First-principles data

trigonal Ba₃MgTaNbO₉ [P3m1] by DFT-r2SCAN -> atomic volume 14 Å^3/atom
orthorhombic ZnSiAsP [I2₁2₁2₁] by DFT-r2SCAN -> shear elastic modulus 54 GPa, E-modulus 133 GPa
orthorhombic lithium ozonide (LiO₃) [Imm2] by r2SCAN and HSE06 -> static dielectric constant ε_0 8
C11H9N3O2S [P21] by r2SCAN+rVV10 -> energy separation ΔE to the next valence band 0.00 eV
monoclinic strontium nickel plutonium oxide SrNiPuO₆ [C2/c], 600 K by r2SCAN+U -> percentage ratio of third-order to harmonic forces under classical thermal sampling 21, percent of heat-carrying phonon scattering due to four-phonon processes 9, percentage of lattice thermal conductivity from wave-like tunnelling 16
BiSeI [P21/m] by HSE06+D3 -> calculated lowest direct band-gap energy E_dir 2.203 eV, median of the energy distribution of optical transitions 4.532 eV; vs expt.: BiSeI (Pnma): smallest direct gap 1.39 eV (film, room-temperature photoluminescence peak)
cubic intermetallic ZrRhBi [F-43m], (001) biaxial strain, ε = -2% by DFT-PBEsol -> lowest ω_opt(Γ) (< 0 if imaginary) 154.6 cm-1, relative permittivity ε_r (electronic contribution, averaged over directions) 18.60, n_avg (long-wavelength limit, mean over directions) 4.313
monoclinic intermetallic CuAu₃In₅Sn₃ [Cm] by DFT-HSE06 -> calculated E_g 0.0 eV
ZrN(100) on top of CaTe(100) by r2SCAN+rVV10 (remark: this method failed a lab check: work of separation) -> work of separation per unit area 0.59 J/m2
monoclinic hexavanadium tridecaoxide (V₆O₁₃) [C2/m] by DFT-HSE06 -> calculated E_g 0.0 eV; vs expt.: V6O13 (phase not stated): band gap 0.12 eV (100 K, insulating phase, approximate, angle-integrated photoemission gap, soft X-ray photoemission)
C10H10N12NiO2 [P21/c] by r2SCAN+rVV10 -> atomic volume 10 Å^3/atom
orthorhombic intermetallic FeNi₃ [Imm2] by DFT-r2SCAN -> magnetisation μ_0M 1.35 T, spin polarization at the Fermi level -74 %; vs expt.: FeNi3 (Pm-3m): saturation magnetisation 1.21 T (aged for maximum atomic ordering, approximate value)
monoclinic Sc₃Se₂S₂ [C2/m] by DFT-r2SCAN -> absorptive part of the interband relative permittivity at 3 eV 5.0, absorptive part of the interband relative permittivity at 5 eV 7.5
orthorhombic intermetallic CoAg₆Cu₅ [Immm] by DFT-r2SCAN -> crystal density 9.788 g cm⁻³, average nearest-neighbor distance 2.699 Å, lattice constant a 3.951 Å, b 7.425 Å, unit-cell edge length c 11.84 Å, ⟨d⟩ from the Ag site to its 12 NNs 2.738 Å
WMo2Fe [Cmm2] by DFT-r2SCAN -> mean net atomic charge of W from Bader analysis -0.06 e, mean net atomic charge of Mo from Bader analysis 0.05 e, mean net atomic charge of Fe from Bader analysis -0.04 e
monoclinic intermetallic IrRh₂Co₄(1 0 0) slab [C2/m], 12.7 Å thick by DFT-HSE06 (remark: doubtful: it includes the strain energy of another functional's geometry) -> γ_surf 1.9 J/m2